Calculations on orthorhombic HfO8SiTi2 [Cmm2] (at a pressure of 1.5 GPa) with PBEsol yield a calculated band gap of 1.71 eV. Calculations on WRu3 [Imm2] with HSE06 yield a calculated band gap of 0.00 eV. Calculations on orthorhombic Co2Fe2Mn3 [Fmmm] (at a pressure of 1.5 GPa) with PBEsol+DMFT yield a calculated band gap of 0.00 eV. With HSE06, we obtain for orthorhombic AuB2Zr2 [Cmmm] (at the lattice parameters of Ti2AuB2) a calculated band gap of 0.00 eV. With HSE06, we obtain for orthorhombic AsTe3 [Pmmm] (at the lattice parameters of SbTe3) a calculated band gap of 0.00 eV. With PBEsol+DMFT, we obtain for tetragonal Fe4RuV5 [P4/mmm] a calculated band gap of 0.00 eV. With PBEsol, we obtain for monoclinic AlNO8SiY4 [P21/c] a calculated band gap of 3.78 eV. Experimentally, AlNO8SiY4 (P21/c) has a band gap of 4.56 eV (powder, 295 K, diffuse reflectance). With r2SCAN+U, we obtain for Mo19O48 [P1] a calculated band gap of 0.74 eV.